Task: estimate the r2SCAN+U result for CaMoF6 (space group R-3).
Answer: E_form -3.31 eV per atom

Q: What does r2SCAN+rVV10 give for KSb (space group P21/c)?
A: The average volume per atom is 37.5 A^3/atom.
Experiment gives it a volume of 37.95 Å³/atom (diffraction).

Task: estimate the DFT (r2SCAN) result for Mn3PtN antiperovskite.
Answer: magnetic moment 0.00 μB/atom

Q: What does DFT (r2SCAN) give for Cs3Pb2CuF9 (space group C2/m)?
A: The magnetic moment is 0.00 μB/atom.

Task: estimate the DFT (r2SCAN) result for ordered CuIn0.5Al1.5 (space group P-4m2).
Answer: real part of the dielectric function at 633 nm 3.3 and imaginary dielectric function ε_2(633 nm) 9.2

Task: estimate the r2SCAN+rVV10 result for AuSbS2 (space group R-3m).
Answer: distance to the convex hull 138 meV/atom, E_coh 3.27 eV per atom, mass density 6.07 g cm⁻³ and formation energy per atom including spin-orbit coupling -0.064 eV per atom

Q: What does DFT (r2SCAN) give for Nb3W13 (space group Amm2)?
A: The lightness in the CIE L*a*b* color space is 79, the CIELAB red-green coordinate a* is 1, the b* coordinate in CIELAB colour space is 3 and the chroma C* is 3.

Task: estimate the r2SCAN+SOC result for the (11-20) facet of Sc3Zr (space group P-6m2) (8.1 Å thick film) (remark: doubtful: it includes the strain energy of another functional's geometry).
Answer: surface energy σ 1.39 J m-2

Task: estimate the DFT (LDA) result for substitutional Ti on the vanadium site (Ti_V) in NaCaVO4 (space group Cmcm) (1 out of 4) (remark: doubtful).
Answer: total spin moment m_s of the cell 0.000 Bohr magnetons and largest single-site spin moment (m_max) 0.000 Bohr magnetons

Task: estimate the MACE-MPA-0 (machine-learned potential) result for LaLuCu2O6 (space group R32) (pressure: 8 GPa).
Answer: average volume per atom 10.8 A^3/atom

Task: estimate the DFT (r2SCAN) result for RbIn5Se8 (space group C2/m) (no spin).
Answer: average volume per atom 28.8 A^3/atom

Task: estimate the r2SCAN+rVV10 result for Ba2InGa2Sb4 (space group C2/m).
Answer: free-carrier plasma frequency 2.86 eV, square root of the mean-square Fermi velocity 7.20 ×10⁵ m/s, figure of merit ρ_0λ 44.8 ×10⁻¹⁶ Ω m², ω_p,min 2.00 eV, largest intraband plasma frequency 3.53 eV and resistivity × MFP along the best axis 30.0 ×10⁻¹⁶ Ω m²

Task: estimate the r2SCAN+U+rVV10 result for KTlNiCl6 (space group P-31c).
Answer: site-projected magnetic moment of Ni 1.69 Bohr magnetons and site-projected magnetic moment of Cl 0.04 Bohr magnetons

Q: What does DFT (r2SCAN) give for BaCa4Au4 (space group P42/n)?
A: The Fermi-level density of states g(E_F) in the presence of SOC is 0.69 per eV per atom.

Task: estimate the DFT (r2SCAN) result for the (001) facet of Ca4IrZn (space group C2/c) (11.0 Å thick film).
Answer: density of states N(E) averaged over approximately E_F ± 0.2 eV 0.743 states/eV per atom

Q: What does DFT (r2SCAN) give for SrCu4Al8 (space group I4/mmm)?
A: The bulk modulus K is 100 GPa.